Simulation summary

1. monolayer arsenene on Tl(0001): r2SCAN+rVV10 with HSE06 band edges (remark: this method failed a lab check: a barrier's change between two contacts, against spectra) Schottky barrier to the conduction band 0.557 eV, Schottky barrier to the valence band 1.55 eV
2. Pt₈Cr₂W (Immm): r2SCAN principal EFG component V_zz at the W site 3.67 ×10²¹ V/m², principal EFG component V_zz at the Cr site -0.77 ×10²¹ V/m², absolute value of eQV_zz/h at the chromium nucleus 2.79 MHz, Cr NQR frequency ν_NQR (highest line) 1.57 MHz
3. triclinic CaGe₂O₅, Caᵢ, at the allowed chemical potentials that minimize its formation energy: r2SCAN with HSE06 band edges E_form (E_F at midgap) 3.50 eV
4. Li₄H₂Te₃ (P-3m1): Meep, on r2SCAN+D4 with the gap of HSE06 wire-grid polarizer extinction ratio at 193 nm 31.3 dB, wire grid polarizer transmission (193 nm) 26 %
5. Cu2MnGaSe4 (I-4), at 300 K: r2SCAN median MFP of heat-carrying phonons 160 nm, median phonon group velocity (heat-carrying modes) 2.1 km/s, median heat-carrier lifetime 75 ps
6. AlYSe₃ (Pm): r2SCAN+rVV10 shear modulus of elasticity 12.5 GPa, tensile modulus 31.8 GPa, transverse contraction ratio 0.28, mass density 3.78 g/cm3, K 21.9 GPa, A^U 2.2
7. Pt₃IrBa₂Ge₄ (P-4m2): r2SCAN atomic volume 20.7 Å³ per atom
8. Bi₂Pd₅ (C2/m): r2SCAN calculated bandgap energy 0.00 eV
9. ScGe₃Te₆ (P2₁/m): r2SCAN+rVV10 DOS at E_F with SOC 0.16 per eV per atom
10. IrNi₃ (I4/mmm): r2SCAN L* value 86, a* 0.00, CIE 1976 b* coordinate 2, C* value in CIELAB color space 2
11. InZn₂Ag₉ (P4/mmm): r2SCAN unscreened intraband plasma energy 7.82 eV, lowest of the three principal unscreened plasma energies 7.37 eV, localised surface plasmon Q factor (−ε_1/ε_2) for 633 nm light 2.2, opaque-surface solar absorptance α_sol 14 %, T_vis of a 10 nm film 38 %, width of the hyperbolic region 0.00 eV
12. Ni₃Zn₂O₈ (C2/m), conduction-band electrons: r2SCAN+U with spin–orbit coupling (remark: The undoped crystal's own electrons and holes change the coefficient by 10 μV/K or more up to 10¹⁹ per cm³ at 900 K, and the second set's often at heavier doping and lower temperature too. Those values hang on the gap, and on giving electrons and holes the same relaxation time. HSE06 gives these bands a gap of 2.32 eV) peak τ-scaled power factor σS²/τ at room temperature 25 ×10¹⁰ W/(m K² s), peak τ-scaled power factor σS²/τ at 600 K 46 ×10¹⁰ W/(m K² s), peak τ-scaled power factor σS²/τ at 900 K 52 ×10¹⁰ W/(m K² s)
13. Tl₂K₃Br₅ (C2/m): r2SCAN+rVV10 atomic volume 35.6 Å³ per atom
14. ZrHfN (P3m1): r2SCAN average net Bader charge per Hf atom 0.85 e, average net Bader charge per Zr atom 1.21 e, average net Bader charge per N atom -1.96 e
15. InZnCuBa (R3m), using the BaPtZnIn cell parameters: vdW-DF3-opt2 mean density of states in a window of roughly ±0.2 eV centred on E_F 0.685 states/eV per atom, average Fermi velocity 4.194 10⁵ m/s
16. GaInAg₂Se₄ (I-4): HSE06 calculated bandgap energy 1.18 eV [experiment: AgGa0.5In0.5Se2 (alloy, I-42d): band gap = 1.4 eV (optical transmission edge)]